First-principles data

lead magnesium sulfide Pb4MgS5 (space group R-3m, #166), at 0.5 GPa; HSE06; cell volume per atom 24.5 Å3/atom
ordered Hf0.5Ti1.5N (space group Amm2, #38); r2SCAN; cell volume per atom 13.1 Å3/atom
Sc4Ru5Sn (space group P4/mmm); r2SCAN; cell volume per atom 16.3 Å3/atom
intermetallic AuAl (space group P2_1/m, #11); PBEsol; cell volume per atom 16.9 Å3/atom
SiBrCl (space group Cc, #9); r2SCAN+rVV10; cell volume per atom 32.0 Å3/atom
copper palladium oxide CuPdO3 (space group P-1, #2); r2SCAN+U; cell volume per atom 10.5 Å3/atom
C6H8N2 (space group P2_1/c, #14), at 3 GPa; PET-MAD-S 1.6+D3(BJ) (machine-learned potential); cell volume per atom 7.4 Å3/atom [experiment: C6H8N2 (P21/c) at ambient pressure: volume = 9.28 Å³/atom (183 K, diffraction)]
C2PN3Cl4 (space group Cmcm, #63); r2SCAN+rVV10; cell volume per atom 19.0 Å3/atom
tantalum niobium tungsten carbide TaNb6WC4 (space group P3m1, #156); CHGNet 0.3.0 (machine-learned potential); cell volume per atom 14.0 Å3/atom
HfTiSn2C4 (space group P3m1); PET-OMAD-S (machine-learned potential); cell volume per atom 15.2 Å3/atom
Ga4NP3 (space group P3m1, #156); vdW-DF3-opt2; cell volume per atom 18.2 Å3/atom
Li6TeO6 (space group R-3, #148); PBEsol (remark: doubtful); cell volume per atom 10.5 Å3/atom [experiment: volume = 9.70 Å³/atom (diffraction)]
intermetallic Ti2HfGa5 (space group I4mm, #107); PBEsol; cell volume per atom 16.0 Å3/atom
RbSrBeBr5 (space group C2/c); r2SCAN+rVV10; cell volume per atom 34.5 Å3/atom
Cs2K2NaReO6 (space group C2/m, #12); r2SCAN; cell volume per atom 17.9 Å3/atom
Ta2V2CN3 (space group P3m1); PBEsol; cell volume per atom 9.7 Å3/atom
lead titanium oxide PbTiO4 (space group P2_12_12, #18); r2SCAN+rVV10; cell volume per atom 11.8 Å3/atom
NH4CsF2 (space group Pnma); r2SCAN; cell volume per atom 12.7 Å3/atom
GeSb2O5 (space group Cmc2_1, #36); vdW-DF-cx; cell volume per atom 14.1 Å3/atom
intermetallic WNi6Zn (space group P4/mmm, #123); r2SCAN; cell volume per atom 11.3 Å3/atom
In7NP6 (space group I-4m2, #119); PBEsol; cell volume per atom 23.7 Å3/atom
Ca5Au2 (space group C2/c), -2.4% uniaxial strain along [010]; r2SCAN; cell volume per atom 31.6 Å3/atom [experiment: unstrained Ca5Au2 (C2/c): volume = 31.50 Å³/atom (diffraction)]
NaCaPuCl6 (space group P-31c); r2SCAN+rVV10; cell volume per atom 27.9 Å3/atom
intermetallic LaGa5 (space group I4/mmm, #139); r2SCAN; cell volume per atom 20.4 Å3/atom
yttrium lutetium copper carbide YLu3Cu4C4 (space group Cmmm, #65); r2SCAN; cell volume per atom 15.0 Å3/atom
ErSeF (space group Pnma); r2SCAN; cell volume per atom 20.6 Å3/atom [experiment: volume = 21.06 Å³/atom (diffraction)]
barium zinc copper silicide BaZnCuSi (space group R3m, #160); MS-B86bl; cell volume per atom 22.5 Å3/atom
LuCoGa5 (space group P4/mmm); r2SCAN; cell volume per atom 16.4 Å3/atom
Rb2ZrClI3Br2 (space group Cm, #8); PBEsol; cell volume per atom 37.1 Å3/atom
thallium holmium tungsten oxide TlHoW2O8 (space group C2/c, #15); r2SCAN; cell volume per atom 13.2 Å3/atom
rubidium sodium zinc oxide RbNaZn3O4 (space group Cm, #8); r2SCAN; cell volume per atom 13.7 Å3/atom
Ga2S2Te (space group I4_1md, #109), -3% biaxial strain in the (110) plane; PBEsol; cell volume per atom 24.1 Å3/atom